Crystal, Space group, Case, Functional, Remark, Result, observed
Ni2Cu3Zn4Sn, "R3m, No. 160", -, hybrid DFT (HSE06), -, total magnetic moment per atom 0.00 μB/atom, -
Ca5Cu2Ga, "I4/mcm, No. 140", -, DFT (r2SCAN), -, phonon cutoff energy 25 meV, -
Sc2Rh5ZnB2, "P4/mbm, No. 127", -, r2SCAN+rVV10, -, volume per atom 13.0 Å^3/atom, -
Ba3NiRu2O9, P63/mmc, -, r2SCAN+U shifted to the HSE06 gap, -, computed absorption onset energy minus bandgap 0.08 eV; direct optical absorption onset E_onset at 10 μm⁻¹ 2.87 eV; direct absorption coefficient at 589 nm 0.00 per μm; ideal solar conversion efficiency of a 0.5 micron thick PV cell without phonon-assisted absorption 9.2 %, -
ScAl3C3, "P63/mmc, No. 194", -, HSE12s, -, computed energy band gap 0.77 eV, -
Mg3Ti9O20, "P1, No. 1", -, r2SCAN+U, -, C44 84.2 GPa; C55 85.7 GPa; C66 76.1 GPa; C14 0.0 GPa; C15 0.0 GPa; C16 10.4 GPa, -
kyawthuite (BiSbO4), C2/c, Sn on Bi's site, r2SCAN with HSE06 band edges, -, emission FWHM at 300 K for hole capture in charge state -1 0.54 eV, -
LaScHfIr2, I-4m2, -, DFT (r2SCAN), -, Im ε_inter at ħω = 3 eV 16; Im ε_inter at ħω = 5 eV 11, -
scheelite-type UGeO4, -, -, r2SCAN+U, -, volume per atom 12.2 Å^3/atom, volume = 12.09 Å³/atom (diffraction)
ZnGa3, Cm, -, DFT (r2SCAN), -, E_form 0.04 eV/atom, -
KY(CO3)2, "C2/c, No. 15", -, DFT (r2SCAN), -, electron mass in a direction 2° away from the perpendicular to the b–c plane 1.0 m0; electron effective mass along [010] 1.1 m0; electron effective mass in a direction tilted 2 degrees from the c axis 2.9 m0, -
Ag2MgF4, Cmmm, -, DFT (r2SCAN), -, electron polaron coupling constant α 3.40; polaron binding energy E_pol (electron) 133 meV; polaronic electron mass 1.1 m0; hole Fröhlich coupling constant 7.04; mean polar LO phonon energy 37 meV, -
La6CoPt2Br3, "C2/m, No. 12", -, r2SCAN+rVV10, -, saturation magnetisation μ_0M_s 0.015 T; spin polarization at the Fermi level 0.0 %, -
Sr2PdAuZn2, Pmc21, -, SOGGA, -, volume per atom 22.0 Å^3/atom, -
V2Pd13, "P-1, No. 2", -, DFT (r2SCAN), -, C24 6.3 GPa; C25 11.3 GPa; C26 -26.5 GPa; C34 5.1 GPa; C35 -32.1 GPa; C36 8.3 GPa, -
Pd(SeO3)2, "P21/c, No. 14", "(001)-oriented surface, O-terminated, with Se beneath, from the bulk band edges", hybrid DFT (HSE06), -, VBM depth below vacuum 7.99 eV, -
MgZrCu4, "F-43m, No. 216", -, DFT (r2SCAN), -, E_form -0.16 eV/atom, -
ScCoB2, "Pnma, No. 62", -, DFT (r2SCAN), -, ρλ along the worst axis 48.8 ×10⁻¹⁶ Ω m², -
LaErS3, "P21/m, No. 11", -, DFT (r2SCAN), -, shear modulus G 38.5 GPa; E 99.4 GPa; Poisson ratio 0.29; mass density 5.68 g/cm³; hydrostatic bulk modulus 79.5 GPa; universal anisotropy index (5G_V/GR + KV/KR − 6) 0.16, -
Ca2CdAs2, "Cmc21, No. 36", p-type carriers, HSE06 + spin-orbit coupling, -, S at carrier concentration 1e+18 cm⁻³ and T = 300 K 431 uV/K; S at carrier concentration 1e+19 cm⁻³ and T = 300 K 246 uV/K; S at carrier concentration 1e+20 cm⁻³ and T = 300 K 99 uV/K; S at carrier concentration 1e+21 cm⁻³ and T = 300 K 41 uV/K, -
Co3Rh5, "P-6m2, No. 187", -, DFT (r2SCAN), -, volume per atom 12.9 Å^3/atom, -
(SnO2)0.889(In2O3)0.111 glass, -, -, r2SCAN+rVV10, a learned potential made the glass, harmonic cV at 100 K 0.156 J g⁻¹ K⁻¹; harmonic cV at 150 K 0.233 J g⁻¹ K⁻¹; harmonic cV at 200 K 0.293 J g⁻¹ K⁻¹; harmonic cV at 250 K 0.338 J g⁻¹ K⁻¹; harmonic cV at 300 K 0.370 J g⁻¹ K⁻¹; harmonic cV at 400 K 0.412 J g⁻¹ K⁻¹, -
C2/m TiO(20-1) on F-43m AlSb(100), -, -, r2SCAN+rVV10 with HSE06 band edges, this method failed a lab check: a barrier's change between two metals on one substrate, n-type Schottky barrier height 0.91 eV; p-type Schottky barrier height 0.65 eV, -
SrCo2(AsO4)2, "R-3, No. 148", -, r2SCAN+U, -, average on-site force constant of Sr 44 N/m; average on-site force constant of Co 188 N/m; average on-site force constant of As 769 N/m; average on-site force constant of O 250 N/m, -
Na3NdTb2Se6, "C2/m, No. 12", -, r2SCAN+rVV10, -, conduction-band effective mass 0.49 m0, -
LaCoN3, P21/c, temperature: 300, hybrid DFT (HSE06), -, "four-phonon scattering rate normalized to the total rate for heat-carrying phonons at 300 K (BTE at the HSE06 level) 9.4 %; κ-weighted median phonon MFP (HSE06, BTE, 300 K) 16.6 nm", -
SrCuInS3, "P21/m, No. 11", "La_Sr defect, at the defect's most favorable μ limit", r2SCAN with HSE06 band edges, further charges may be stable, E_form at the VBM (q = +1) -0.40 eV; E_form at the VBM (q = -1) 2.93 eV, -
PaTe3, "P21/m, No. 11", -, r2SCAN+rVV10, -, mean net atomic charge of Pa from Bader analysis 1.83 e; mean net atomic charge of Te from Bader analysis -0.61 e, -
Ti3GaC, "C2/m, No. 12", -, DFT (r2SCAN), -, density of states within about 0.4 eV of the Fermi energy 0.693 states/eV per atom, -
Sc3Au4Ga4, Immm, -, DFT (r2SCAN), -, electronic DOS at the Fermi energy 0.42 per eV per atom, -
HfTi3N2, "P-3m1, No. 164", -, DFT (r2SCAN), -, L* value 75; color coordinate a* -1; CIELAB yellow-blue coordinate b* 4; CIELAB chroma C* 4, -
Y4TiO4Se4, "C2/m, No. 12", p-type carriers, HSE06 + spin-orbit coupling, -, (S²σ/τ)_max at T = 300 K 13 ×10¹⁰ W/(m K² s); (S²σ/τ)_max at T = 600 K 33 ×10¹⁰ W/(m K² s); (S²σ/τ)_max at T = 900 K 45 ×10¹⁰ W/(m K² s), -